DFT results

Formula  Space group  System  observed  Functional  Remark  Maximum zone-center phonon frequency (no LO-TO splitting) [1/cm]
L-SbOF  Pnma  -  -  r²SCAN+rVV10  without LO-TO splitting  619
antifluorite Li₂O  -  -  highest zone-centre phonon 520 cm⁻¹ (antifluorite, powder, Raman spectroscopy)  PBE  without LO-TO splitting  519
rock-salt PbSe  Fm3̄m  at 6 GPa  PbSe (Fm-3m) at ambient pressure: zone-centre TO phonon 44 cm⁻¹ (300 K)  PBEsol  without LO-TO splitting  89
TlUVO₆  P2₁/c  -  -  r2SCAN  without LO-TO splitting  991